Calculated properties

ordered Ga0.5Al0.5As (space group No. 10) | PET-OMAD-S (machine-learned potential) | softest optical mode frequency at q = 0 (negative if unstable) 37.07 cm^-1 | average linear CTE at 300 K 5.165 ppm/K | Grüneisen parameter at 300 K 0.568 | heat capacity Cp at 300 K 45.96 J/(mol K) | entropy at 298.15 K 64.18 J/(mol K)
InGaS3 (space group No. 169) | r2SCAN | vib. entropy (50 K) 18.5 J/(mol K) | vib. entropy (100 K) 51.5 J/(mol K) | vib. entropy (200 K) 109.5 J/(mol K) | vib. entropy (298 K) 152.0 J/(mol K) | vib. entropy (600 K) 234.5 J/(mol K) | vib. entropy (1000 K) 297.0 J/(mol K)
ferric antimonate (FeSbO4) (space group No. 65) | r2SCAN+U, quasi-harmonic to first order, at constant pressure, with the electrons' part, if any | Cp(300 K) from r2SCAN+U 111.0 J/(mol K)
TiRuRh6 (space group No. 123) | r2SCAN | hull distance 50 meV atom⁻¹ | cohesion energy 5.75 eV atom⁻¹ | electronic DOS g(EF) 0.82 per eV per atom | γ_bare 15.44 mJ/(mol K²) | theoretical density 11.47 g cm⁻³
ScCoPtGa (space group F-43m), (110) surface, 8.7 Å film | PBEsol+DMFT | Sommerfeld coefficient γ 10.004 mJ/(mol K²)
LaSc2Zn (space group No. 123) | r2SCAN | hull distance 68 meV atom⁻¹ | cohesion energy 3.52 eV atom⁻¹ | electronic DOS g(EF) 0.67 per eV per atom | γ_bare 6.28 mJ/(mol K²) | theoretical density 5.01 g cm⁻³
TlAgAuS2 (space group No. 13) | r2SCAN | hull distance 65 meV atom⁻¹ | cohesion energy 3.05 eV atom⁻¹ | electronic DOS g(EF) 0.43 per eV per atom | γ_bare 5.05 mJ/(mol K²) | theoretical density 8.06 g cm⁻³ | formation enthalpy with spin-orbit coupling -0.163 eV atom⁻¹
LaIrSi (space group No. 198) | r2SCAN | hull distance 0.0 meV atom⁻¹ | cohesion energy 6.34 eV atom⁻¹ | electronic DOS g(EF) 0.31 per eV per atom | γ_bare 2.16 mJ/(mol K²) | theoretical density 9.05 g cm⁻³ | formation enthalpy with spin-orbit coupling -1.088 eV atom⁻¹; vs lab value: Sommerfeld coefficient 2.799 mJ/(mol K²) (at a low temperature, from the heat capacity, on a polycrystal)
Bi2Sn5S8 (space group No. 164) | r2SCAN+rVV10 | hull distance 72 meV atom⁻¹ | cohesion energy 3.56 eV atom⁻¹ | electronic DOS g(EF) 0.01 per eV per atom | γ_bare 0.3 mJ/(mol K²) | theoretical density 5.65 g cm⁻³ | formation enthalpy with spin-orbit coupling -0.381 eV atom⁻¹
Mg6ZnVO8 (space group No. 123) | r2SCAN+U | vib. entropy (50 K) 3 J/(mol K) | vib. entropy (100 K) 32 J/(mol K) | vib. entropy (200 K) 136 J/(mol K) | vib. entropy (298 K) 243 J/(mol K) | vib. entropy (600 K) 483 J/(mol K) | vib. entropy (1000 K) 678 J/(mol K)
Sr3Ga3Ge2 (space group No. 63) | r2SCAN | hull distance 55 meV atom⁻¹ | cohesion energy 3.32 eV atom⁻¹ | electronic DOS g(EF) 0.32 per eV per atom | γ_bare 6.00 mJ/(mol K²) | theoretical density 4.87 g cm⁻³
La4RuAg2 (space group No. 12) | r2SCAN | hull distance 60 meV atom⁻¹ | cohesion energy 4.21 eV atom⁻¹ | electronic DOS g(EF) 0.85 per eV per atom | γ_bare 14.07 mJ/(mol K²) | theoretical density 6.91 g cm⁻³